First-principles data

HSEsol gives BaGa2GeSe6 (P3) (spin polarization neglected) a calculated band gap of 2.34 eV. Experimentally, BaGa2GeSe6 (alloy, R3) has a band gap of 2.22 eV.
PBEsol predicts that NaCl-type BrNa has an average volume per atom of 26.1 Å^3/atom. Experimentally, it has a volume of 26.64 Å³/atom (diffraction).
PBEsol predicts that Li7O6V (R3) has a static dielectric constant κ of 25.7.
HSE06 predicts that IK (P-6m2) has a calculated lowest direct bandgap of 4.70 eV. In experiments on IK (B1 (NaCl-type), Fm-3m), the band gap is 6.2 eV.
PBE predicts that B4Ni3RuTm (Pmn21) (remark: 4f moments left out) has a magnetization M of 0.00 μ_B/atom.
r²SCAN+rVV10 predicts that K2Ag2GeSe4 (Fddd) has a calculated density of 4.63 g/cm^3, a signed distance to the hull of all other phases (positive above) of -11 meV atom⁻¹ and an atomisation energy per atom of 3.29 eV/atom. As measured, K2Ag2GeSe4 (orthorhombic) has a density of 4.56 g/cm³ (X-ray density).
PBE+D3(BJ) gives AlBNP (R3m) (+4.5% shear, axes [1-100] and [0001]) an average nearest-neighbor distance of 1.761 angstrom, a minimum first-shell distance around N of 1.591 angstrom and a longest N–neighbour distance in the first coordination sphere of 1.591 angstrom.
HSE06 gives Ba2OSe (P4/nmm) a calculated band gap of 3.07 eV.